Computed values

[r²SCAN+U] trigonal SrMnIrO6 in P312, #149: band gap pressure coefficient = -2.4 meV/GPa, theoretical dE_g/d ln V = 0.24 eV, theoretical direct band gap deformation potential ∂Eg,dir/∂ln V = 0.11 eV, slope of ln(magnetic moment) vs. ln(volume) = 0.35, inverse volume compressibility = 100 GPa
[r2SCAN] cubic LaGaO3 in Pm-3m, #221: rigidity modulus = 116 GPa, Young's modulus = 291 GPa, Poisson ratio = 0.26, mass density = 7.31 g cm⁻³, inverse volume compressibility = 200 GPa, AU = 0.02 [observed: LaGaO3 (Pnma): bulk modulus = 172 GPa (isothermal equation of state from diffraction to 2.2 GPa); LaGaO3 (perovskite, Pnma): density = 7.208 g/cm³ (from unit-cell volume)]
[r2SCAN] CsRbCdBe2O4 in Cm (remark: doubtful): harmonic mean of the directional hole effective masses = 2.706 m0
[optB86b-vdW] GaPSe2S2 in P222: volume per atom = 26 Å^3/atom